DFT results

- GaRh2V (P4/mmm): DFT (r2SCAN) bulk modulus 220 GPa
- AgFePt6 (P4/mmm): DFT (PBEsol) energy of formation -0.10 eV per atom
- amorphous Si74Zr21B5 oxide: r²SCAN with HSE06's shift (remark: a learned potential made the glass) theoretical Tauc gap 6.097 eV, refractive index at 633 nm 1.612
- (100)-oriented Mg2PRu2 surface (P4/mbm), 12.0 Å thick: hybrid DFT (HSE06) (remark: doubtful: it includes the strain energy of another functional's geometry) surface energy 1.92 J/m²
- AuCu3S2 (P1): r²SCAN + spin-orbit coupling (remark: The undoped crystal's own electrons and holes change the coefficient by 10 μV/K or more up to 10¹⁸ per cm³ at 600 K and up to 10¹⁹ at 900 K, and the second set's often at heavier doping and lower temperature too. Those values, of which some even have their sign reversed, hang on the gap, and on giving electrons and holes the same relaxation time. r2SCAN usually makes a gap too narrow. HSE06 gives these bands a gap of 1.12 eV) undoped Seebeck coefficient (best conducting, 300 K) 152 μV/K, undoped Seebeck coefficient (best conducting, 600 K) 37 μV/K, undoped Seebeck coefficient (best conducting, 900 K) -55 μV/K, undoped Seebeck coefficient (second, 300 K) -638 μV/K, undoped Seebeck coefficient (second, 600 K) -391 μV/K, undoped Seebeck coefficient (second, 900 K) -278 μV/K
- CNTi2 (P4/mmm): DFT (r2SCAN) superconducting gap 0.39 meV, gap spread 92 %, London penetration depth 40 nm, coherence length 240 nm, Sommerfeld coefficient with phonon enhancement 4.4 mJ/(K² mol of formula units), states of both spins at Fermi level 0.31 per eV per atom
- BaCu3Ga (Imma): DFT (r2SCAN) states at the Fermi level per eV per atom of its element (Ba 5d) 0.56, states at the Fermi level per eV per atom of its element (Cu 3d) 0.093, states at the Fermi level per eV per atom of its element (Ga 4s) 0.041, states at the Fermi level per eV per atom of its element (Ga 4p) 0.60
- Al2GeN4Zn (I-42m), vacancy on the N sublattice (V_N): r²SCAN with HSE06 band edges emission width at 300 K (hole capture at charge 0) 0.54 eV
- C16H10Cl2N2O4 (P2_1/c): DFT (r2SCAN) r2SCAN gap without the coupling 1.15 eV
- Nd2AuP2O (C2/m): DFT (r2SCAN) volume 20.2 Å³ per atom [experimental value: volume = 19.65 Å³/atom (293 K, diffraction)]
- quadruple perovskite Co4Cu3O12Y: r²SCAN+U density 6.59 g/cm³
- La10Sn4O3 (I4/mmm): DFT (r2SCAN) electron phonon coupling lambda 0.69, three lowest branches share of lambda 11 %, superconducting temperature 2.9 K, superconducting temperature anisotropic 3.0 K, superconducting temperature by McMillan's formula 3.2 K, superconducting temperature by Allen and Dynes formula 3.3 K
- B5Na3O10Sr (P-1): DFT (r2SCAN) mean Bader charge (Na) 0.89 e, mean Bader charge (Sr) 1.67 e, mean Bader charge (B) 2.41 e, mean Bader charge (O) -1.64 e
- Cs3RbS2 (P-4m2): v2-sregTM theoretical smallest direct gap 1.790 eV
- LaCrO3 (lanthanum chromite) (R-3c), (10-10) in-plane biaxial strain of +1.5%: DFT (PBEsol) largest spin moment on one atom 2.540 μB, energy relative to the unstrained cell 1.492 meV/atom, mean in-plane stress, positive in tension 2.091 GPa [experimental value: unstrained LaCrO3 (perovskite, Pnma): ordered moment = 2.8 μB (for Cr)]
- Zr3NbO (Pm-3m), (110) surface: DFT (r2SCAN) work function 3.08 eV
- Cu3GaTi (Cmcm): DFT (r2SCAN) interband ε2 (0.5 eV) 40, interband ε2 (0.75 eV) 35, interband ε2 (1 eV) 27, interband ε2 (1.25 eV) 26, interband ε2 (1.5 eV) 22, interband ε2 (2 eV) 16
- K3Ta(O2)4 (potassium tetraperoxotantalate) (I-42m): PBE0 net moment 0.00 μB per atom
- SmRuAsO (P4/nmm): DFT (r2SCAN) bulk modulus 113 GPa
- GeRhTe (Pbca), vacancy on the Te sublattice (V_Te): hybrid DFT (HSE06) transition level above valence band (+2/+1) 0.31 eV, transition level below conduction band (+2/+1) 0.35 eV
- B2 NiAl (Pm-3m): BEEF-vdW bulk modulus 157 GPa [experimental value: bulk modulus = 166 GPa]
- CdZn4Se4S (Imm2), Li on Cd's site: r²SCAN with HSE06 band edges (remark: further charges may be stable) transition level above valence band (0/-1) 0.22 eV, transition level below conduction band (0/-1) 2.08 eV
- Cs3HF2 (I4/mmm): r²SCAN+rVV10 shifted to the HSE06 gap refractive index at 589 nm (across c) 1.64, refractive index at 589 nm (along c) 1.63
- MgSSeTe2Zn3 (Pmm2): DFT (r2SCAN) static permittivity 9.6